{"formula": "LuMn2Al5", "sg": "I4/mmm, no. 139", "xc": "MS-B86bl", "remark": "doubtful: it includes the strain energy of another functional's geometry", "formation enthalpy [eV atom⁻¹]": -0.3}
{"formula": "V2O(PO4)", "sg": "I4_1/amd, no. 141", "experimental value": "V2O(PO4) (C2/c): band gap 0.48 eV (thermal activation of resistivity)", "xc": "HSE06", "calculated bandgap energy [eV]": 0.0}
{"formula": "CuGa2AsTe2", "sg": "I-4m2", "case": "Te on As's site", "xc": "r²SCAN+rVV10 with HSE06 band edges", "ε(+/0) − Ev [eV]": 0.93, "Ec − ε(+/0) [eV]": 0.01}
{"formula": "CaAu4Al2", "sg": "I4/mmm, no. 139", "xc": "r2SCAN", "Al NQCC (absolute value) [MHz]": 1.53, "highest nuclear quadrupole resonance frequency of aluminum [MHz]": 0.458}
{"formula": "Nb4MoSn2Si", "sg": "I4/mcm, no. 140", "xc": "r2SCAN", "orbital-resolved DOS at EF for Nb 4d (eV⁻¹ per Nb atom)": 0.80, "orbital-resolved DOS at EF for Mo 4d (eV⁻¹ per Mo atom)": 1.17, "orbital-resolved DOS at EF for Sn 5s (eV⁻¹ per Sn atom)": 0.015, "orbital-resolved DOS at EF for Sn 5p (eV⁻¹ per Sn atom)": 0.17, "orbital-resolved DOS at EF for Si 3p (eV⁻¹ per Si atom)": 0.10}
{"formula": "Ba3As2P4N8O6", "sg": "P-1, no. 2", "case": "+2.4% strain applied along the [001] axis", "xc": "TM", "cell volume per atom [Å³ per atom]": 14}
{"formula": "Cd4Be3Si3O12Se", "sg": "P-43n, no. 218", "xc": "r²SCAN shifted to the HSE06 gap", "direct absorption onset at α = 10 μm⁻¹ [eV]": 4.98, "coefficient of direct absorption for 589 nm light [per μm]": 0.00, "theoretical maximum power conversion efficiency of a 0.5 μm thick solar cell from direct absorption [%]": 0.0}
{"formula": "MgHfRuAu", "sg": "F-43m, no. 216", "case": "fixed MgHfRuRh cell", "xc": "r2SCAN", "density of states within about 0.2 eV of the Fermi energy [states/eV per atom]": 0.492, "Fermi-surface average of vF [10⁵ m/s]": 5.963, "intraband plasma frequency ωp (isotropic average) [eV]": 5.630, "mean ρ0 × λ over crystal directions [10⁻¹⁶ Ω m²]": 10.29}